Laboratory data

composition	volume of the unit cell (experimental)
V2Hg2O7 (Pnma, 44 atoms per cell, diffraction)	559.9 Å³, or 12.73 Å³ per atom
TbSi2Ni (Cmcm, 16 atoms per cell, diffraction)	259.8 Å³, or 16.24 Å³ per atom
Rb2UO4 (tetragonal, I4/mmm, Z = 2)	261.5 Å³, or 18.68 Å³ per atom
LiZnP (F-43m, 12 atoms per cell)	191.1 Å³, or 15.93 Å³ per atom
CaO (Fm-3m, Z = 4, 300 K, diffraction)	111.4 Å³, or 13.92 Å³ per atom
Ag2MgFeF7 (Imma, 44 atoms per cell, powder)	581.5 Å³, or 13.22 Å³ per atom
Co2VAl (Heusler, Fm-3m, 16 atoms per cell)	187.3 Å³, or 11.71 Å³ per atom
KNO3 (calcite type (NaNO3 structure), hexagonal cell, R-3c, hexagonal axes, 30 atoms per cell, 608 K)	522.7 Å³, or 17.42 Å³ per atom